| crystal | space group | functional | volume [Å³ per atom] | experimental value |
|---|---|---|---|---|
| Ca₂Ir₄GaSi₃ | P4̄m2 | AM05 | 16.7 | - |
| C₁₅H₁₄Cl₂N₂O₂ | P1̄ | r²SCAN+rVV10 | 10.3 | - |
| Co₆Fe₃Al₂In | Immm | PBEsol | 11.7 | - |
| FeAl₆ | Cmcm | revTPSS | 14.7 | - |
| HgTe | F-43m | PBE0 | 35.2 | volume 33.50 Å³/atom (diffraction) |
| delta-Ni₅Ga₃ | - | r2SCAN | 11.5 | volume 11.92 Å³/atom (diffraction) |
| Ba2Pd5Ga4 | Fmmm | r2SCAN | 20.8 | - |
| WCu₅Al₄ | P4/mmm | PBEsol | 12.9 | - |
| HfNb₂Si₃Ge₃ | C2 | SOGGA11 | 16.5 | - |
| K₂NaCa₂TiSi₇O₁₉(OH) | P1̄ | r2SCAN | 13.0 | volume 12.91 Å³/atom (diffraction) |
| Ga₂AlB₃N₆ | P6̄2m | PET-OMat-S+D3(BJ) (machine-learned potential) | 12.8 | - |
| YAl₇N₈ | P3m1 | r2SCAN | 11.3 | - |